In the laboratory, Sr2MnGe2O7 (melilite type, P-421m, Z = 2, ceramic) shows a conventional cell volume of 362.6 Å³.
In the laboratory, CoSb (NiAs type, P63/mmc, 4 atoms per cell, 298 K) shows a conventional cell volume of 67.15 Å³.
According to lab measurements, DyAl (CsCl type, Pm-3m, 2 atoms per cell, X-ray diffraction) has a conventional cell volume of 49.94 Å³.
In the laboratory, C8H8N2O3S (P-1, Z = 2, 293 K, diffraction) shows a conventional cell volume of 447.5 Å³.
In the laboratory, ThGeO4 (I41/amd, 24 atoms per cell, powder X-ray diffraction) shows a conventional cell volume of 342.1 Å³.